Simulation summary

We ran HSE06 hybrid DFT on Mo5TeO16 (Pma2, orthorhombic) and found that its calculated lowest direct bandgap is 0.63 eV and its calculated band gap with SOC is 0.60 eV.

We ran HSE06 hybrid DFT on CsTlY2S4 (P-6m2) and found that its calculated lowest direct bandgap is 3.47 eV, its calculated band gap with SOC is 2.44 eV and its calculated smallest direct gap including spin–orbit coupling (SOC) is 3.44 eV.

We ran HSE06 hybrid DFT on Ti6Bi7SrO24 (P1, triclinic) and found that its calculated lowest direct bandgap is 1.17 eV and its calculated band gap with SOC is 0.81 eV.

When indium telluride chloride (P2_13, cubic) is calculated with HSE06 hybrid DFT, the calculated lowest direct bandgap is 2.24 eV.

When NbCs2I4Br2 (I4/mmm, tetragonal) is calculated with HSE06 hybrid DFT, the calculated lowest direct bandgap is 1.44 eV.

We ran HSE06 hybrid DFT on InScAu2O4 (R-3m, rhombohedral) and found that its calculated lowest direct bandgap is 2.95 eV and its calculated band gap with SOC is 1.28 eV.

When BiGeTe3 (R-3, rhombohedral) is calculated with HSE06 hybrid DFT, the calculated lowest direct bandgap is 0.89 eV.

We ran HSE06 hybrid DFT on C12H14MoO3Si (P-1, triclinic) and found that its calculated lowest direct bandgap is 3.76 eV and its calculated band gap with SOC is 3.71 eV.

We ran GW (G0W0@r2SCAN) on Ca3Fe2O5Cl2 (I4/mmm) and found that its calculated lowest direct bandgap is 2.65 eV, its calculated band gap with SOC is 2.61 eV, its quasiparticle weight at the valence band maximum is 0.71 and its quasi-particle pole strength at the conduction band bottom is 0.64. Measurements on it find an optical gap of 2.08 eV (from a direct-gap Tauc fit, at an unstated temperature, by optical absorption).

We ran HSE06 hybrid DFT on CsBaAs3 (C2/m) and found that its calculated lowest direct bandgap is 1.16 eV and its calculated band gap with SOC is 1.07 eV.

We ran r2SCAN+U on Tm2CuS2O14Te2 (P-1, triclinic) (remark: 4f levels left out) and found that its calculated lowest direct bandgap is 2.70 eV and its calculated band gap with SOC is 2.67 eV.

We ran HSE06 hybrid DFT on SrZrO3 (Pnma) and found that its calculated lowest direct bandgap is 5.36 eV, its calculated band gap with SOC is 5.32 eV, its ρ is 5.46 g/cm^3 and its ΔE vs. competing phases is -35 meV atom⁻¹. As measured, it has a density of 5.45 g/cm³.